compound & space group & case & method & volume [Å³ per atom] & lab value \\
\hline
Mn$_{3}$Fe$_{3}$(PO$_{4}$)$_{4}$ & P2$_{1}$ & - & r2SCAN+U & 12 & - \\
Sc$_{3}$InAl$_{2}$N$_{6}$ & Amm2 & -1.2% [010] uniaxial strain & PET-OMAD-S (machine-learned potential) & 10 & - \\
V$_{2}$WSiGe$_{5}$ & P1 & -1.2% [010] uniaxial strain & DFT-HSE06 & 14 & - \\
NaBa$_{2}$Cu$_{3}$S$_{5}$ & C2/m & - & r2SCANh & 21 & volume 21.35 Å³/atom (293 K, diffraction) \\
La$_{6}$In$_{2}$N & Fm$\bar{3}$m & - & PET-OMat-S (machine-learned potential) & 30 & - \\
ZnSe & P6$_{3}$/mmc & - & DFT-r2SCAN & 19 & ZnSe (F-43m): volume 22.76 Å³/atom (diffraction) \\
Ca$_{2}$SeBr$_{2}$ & P$\bar{3}$m1 & - & r2SCAN+rVV10 & 30 & - \\
NbN & Fm-3m & - & vdW-DF-cx & 11 & volume 10.50 Å³/atom (diffraction) \\
Ga3BP4 & P-4m2 & - & OFR2 & 18 & - \\
CsCu$_{2}$CoBr$_{8}$ & P$\bar{1}$ & - & r2SCAN+U+rVV10 & 31 & - \\
2-MnP$_{4}$ & - & - & SevenNet-l3i5 (machine-learned potential) & 14 & volume 14.61 Å³/atom (diffraction) \\
LiBH4 & Pnma & - & LAK & 9 & - \\